Simulation summary

Formula & Space group & Case & Theory & Remark & Result & expt. \\
\hline
YMn2O5 & Pbam & at 300 K & r²SCAN+U & - & frequency at which the normalised accumulated lattice thermal conductivity reaches 50% 78 cm^-1; frequency at which the normalised accumulated lattice thermal conductivity reaches 90% 194 cm^-1 & - \\
Bi$_2$InCa$_3$N & Immm & - & r²SCAN+rVV10 & - & average interband ε₂ between 800 and 2500 nm 8.2 & - \\
In$_2$Ir$_2$YMg & P$\bar{3}$m1 & - & SevenNet-0 (machine-learned potential) & doubtful: it relaxed to a cell whose proportions differ from the given one's by over 8% & G$_{Hill}$ 22.90 GPa; VRH Young's modulus 64.18 GPa; C$_{11}$ 164.8 GPa; C$_{12}$ 115.8 GPa; C$_{13}$ 77.27 GPa; C$_{33}$ 129.9 GPa & - \\
Bi2Ge2Te5 & R3m & - & r²SCAN+rVV10 & - & formation energy relative to the convex hull 48 meV per atom; energy of cohesion 3.00 eV/atom; theoretical density 6.99 g/cm3; E$_{form}$ (SOC) -0.101 eV/atom & Bi2Ge2Te5 (P-3m1): formation enthalpy -210 kJ/mol (powder, 298 K, EMF of concentration cells); Bi2Ge2Te5 (trigonal, P-3m1): density 7.28 g/cm³ (87 K, from X-ray cell) \\
HgCuPbO$_4$ & Imma & - & HSE06 & - & calculated direct gap E$_g$^dir 0.87 eV & - \\
Cs2RbScF6 & Fm-3m & - & r2SCAN & - & first-neighbor distance r(Sc–F) 2.02 angstrom; first-neighbor distance r(Rb–F) 2.67 angstrom; first-neighbor distance r(Cs–F) 3.33 angstrom & - \\
Fm$\bar{3}$m Rh (100)/Pnma CaZrO$_3$ (010) Schottky contact, coincidence cell 2 & - & - & r²SCAN+rVV10 with HSE06 band edges & this method failed a lab check: a barrier's change between two metals on one substrate & n-type barrier height 2.61 eV; p-type barrier height 3.03 eV & - \\
Sn$_2$Au$_2$Ba & P4/nmm & - & r2SCAN & - & E$_f$ -0.6 eV/atom & - \\
ordered Mg$_{0.5}$Zn$_{2.5}$Ti$_2$ & P4/mmm & - & r2SCAN & - & single-crystal elastic constant C11 179 GPa; single-crystal elastic constant C12 43.2 GPa; single-crystal elastic constant C13 81.5 GPa; single-crystal elastic constant C33 139 GPa; single-crystal elastic constant C44 101 GPa; single-crystal elastic constant C66 46.9 GPa & - \\
Sr2Co2O5 & P4/mmm & - & r2SCAN & - & magnetic transition temperature (MFA) 461 K & - \\
GdFeO3 & Pnma & - & r²SCAN+U & - & single-crystal elastic constant C44 91.2 GPa; single-crystal elastic constant C55 81.4 GPa; single-crystal elastic constant C66 115 GPa & - \\
tetragonal HfSrO$_3$ & I4/mcm & ε$_{biax}$ = +4.5% in the (100) plane & r2SCAN & - & c lattice constant 8.668 angstrom; theoretical density 7.200 g/cm3; average nearest-neighbour interatomic distance 2.222 angstrom; shortest bond length from Hf to its first coordination sphere 2.080 angstrom; distance from hafnium to the furthest atom in its first coordination sphere 2.167 angstrom; strain along the (100) plane normal -2.989 % & unstrained HfSrO3 (orthorhombic perovskite, Pnma): density 7.6 g/cm³ \\